DFT results

According to r²SCAN, KBaVO4 (space group Pnma) has an atomic volume of 17.0 A^3/atom. In experiments on KBaVO4 (Pnma), the volume is 16.99 Å³/atom (diffraction). According to PBE, LaRu4B4 (space group P42/n) has an atomic volume of 12.8 A^3/atom. When it is measured, the volume is 12.68 Å³/atom (diffraction). At the optB88-vdW level, GaAlN2 (space group P3m1) (+1.2% biaxial strain in the (0001) plane) shows an atomic volume of 11.5 A^3/atom. According to r²SCAN, K2Pb2Te3 (space group R3) has an atomic volume of 38.8 A^3/atom. At the PBEsol level, ordered In0.5Ga0.5N (space group P3m1) shows an atomic volume of 13.4 A^3/atom. At the HSEsol level, LiYTe2 (space group I-42d) shows an atomic volume of 35.9 A^3/atom. At the PBE level, TaSi2 (tantalum disilicide) (space group I4/mmm) shows an atomic volume of 14.8 A^3/atom. When TaSi2 (P6422) is measured, the volume is 14.47 Å³/atom (diffraction). According to r²SCAN, MgAl2Si2C4 (space group P-3m1) has an atomic volume of 10.8 A^3/atom. At the r²SCAN level, CrB-type calcium monosilicide (space group Cmcm) shows an atomic volume of 23.7 A^3/atom. When it is measured, the volume is 24.22 Å³/atom (diffraction). According to r2SCAN+rVV10, MnBr3 (manganese tribromide) (space group P-31m) has an atomic volume of 27.0 A^3/atom. At the r2SCAN+rVV10 level, ZrSnS3 (space group Pnma) shows an atomic volume of 24.0 A^3/atom. Measurements on it find a volume of 23.63 Å³/atom (295 K, diffraction). At the PBE level, GaAl2N3 (space group I4/mmm) (-1.5% isotropic strain within the (100) plane) shows an atomic volume of 8.8 A^3/atom.